monoclinic C$_{14}$H$_{8}$O$_{2}$ (No. 14) by rVV10 -> V/N 9.4 Å³/atom; vs experiment: volume = 9.96 Å³/atom (diffraction)
monoclinic Ba$_{6}$AsS$_{3}$Br$_{2}$ (No. 12) by r2SCAN+rVV10 -> V/N 34.4 Å³/atom
triclinic CrTa$_{2}$F$_{12}$ (No. 2) by r2SCAN+U+rVV10 -> V/N 13.6 Å³/atom
BaSrPdGa (R3m), at 6 GPa by r2SCAN meta-GGA -> V/N 24.8 Å³/atom
monoclinic Ba$_{3}$AlN$_{3}$ (No. 14) by HSE06 hybrid DFT -> V/N 19.6 Å³/atom
triclinic Rb$_{2}$In$_{2}$(Te$_{4}$O$_{10}$)(TeO$_{3}$)$_{2}$ (No. 2) by r2SCANh -> V/N 17.7 Å³/atom; vs experiment: volume = 17.27 Å³/atom (298 K, diffraction)
Pd5Sb2Te2 (C2/m) by r2SCAN meta-GGA -> V/N 21.5 Å³/atom
tetragonal RbIn$_{4}$I$_{5}$ (No. 87), +1.5% biaxial strain parallel to (001) by PET-OMAD-S (machine-learned potential) -> V/N 42.0 Å³/atom
Ba2HgGe (Fm-3m) by r2SCAN+rVV10 -> V/N 33.7 Å³/atom
Mg4NiPt15 (P4/mmm) by r2SCAN meta-GGA -> V/N 15.0 Å³/atom
tetragonal MoAu$_{3}$Zn$_{2}$ (No. 123) by r2SCAN meta-GGA -> V/N 15.8 Å³/atom
monoclinic ZnGa$_{2}$TeO$_{6}$ (No. 15) by r2SCAN meta-GGA -> V/N 12.1 Å³/atom
tetragonal PtPd$_{2}$Tl (No. 123) by DFT (PBEsol) -> V/N 16.2 Å³/atom
Al4Pt2GaSi (P-6m2) by r2SCAN meta-GGA -> V/N 16.0 Å³/atom
orthorhombic Hf$_{5}$C$_{4}$O (No. 71) by DFT (PBEsol) -> V/N 12.1 Å³/atom
tetragonal VRh (No. 123) by r2SCAN+SOC -> V/N 13.4 Å³/atom; vs experiment: volume = 13.58 Å³/atom (diffraction)